{"formula": "Nb5Si3 (β, tetragonal, I4/mcm, 32 atoms per cell)", "source": "lab-measured", "cell volume V": "506.5 Å³, or 15.83 Å³ per atom"}
{"formula": "PI3 (P63, Z = 2)", "source": "lab-measured", "cell volume V": "326.7 Å³, or 40.84 Å³ per atom"}
{"formula": "Ta (bcc, Im-3m, 2 atoms per cell, bulk)", "source": "lab-measured", "cell volume V": "36.04 Å³, or 18.02 Å³ per atom"}
{"formula": "Sr2B5H3O11 (P1, 42 atoms per cell, 296 K, diffraction)", "source": "lab-measured", "cell volume V": "418.9 Å³, or 9.97 Å³ per atom"}
{"formula": "Hg12SbBrCl2O6 (P3, 66 atoms per cell, diffraction)", "source": "lab-measured", "cell volume V": "1593 Å³, or 24.14 Å³ per atom"}
{"formula": "LuFe2O4 (rhombohedral layered LuFe2O4, R-3m, hexagonal axes, 21 atoms per cell, ceramic, hexagonal setting, X-ray diffraction)", "source": "lab-measured", "cell volume V": "257.5 Å³, or 12.26 Å³ per atom"}
{"formula": "CsIOF4 (Pnma, Z = 4, diffraction)", "source": "lab-measured", "cell volume V": "579.8 Å³, or 20.71 Å³ per atom"}
{"formula": "Th3N4 (hR7, R-3m, hexagonal axes, Z = 3)", "source": "lab-measured", "cell volume V": "355.4 Å³, or 16.92 Å³ per atom"}